| compound | symmetry | theory | result | measured |
|---|---|---|---|---|
| orthorhombic PdPS | Pbcn | r2SCAN+rVV10 | isochoric specific heat capacity (298 K) 0.376 kJ/(kg K) | - |
| tavorite-type Li2FeV(PO4)2F2 | - | r2SCAN+U | per-atom electron population of the occupied Fe(3d) states 5.6; centre of gravity of the occupied Fe 3d states with respect to the top of the valence band -7.09 eV; per-atom electron population of the occupied V(3d) states 3.0; centre of gravity of the occupied V 3d states with respect to the top of the valence band -2.27 eV; per-atom electron population of the occupied P(3p) states 1.0; centre of gravity of the occupied P 3p states with respect to the top of the valence band -6.42 eV | - |
| K2Pb2Se2S | C2/m | r2SCAN+rVV10 | me* 0.43 m0 | - |
| monoclinic Pb5Zr3Ti2O15 | Cm | r2SCAN shifted to the HSE06 gap | n at 589 nm along the indicatrix axis 6° from the crystallographic c axis 2.39; refractive index at 589 nm for light polarized almost perpendicular to the bc plane 2.47; nb(589 nm) 2.47 | PbZr0.6Ti0.4O3 (alloy, R3m): refractive index = 2.45 (film, at 800 nm, ellipsometry) |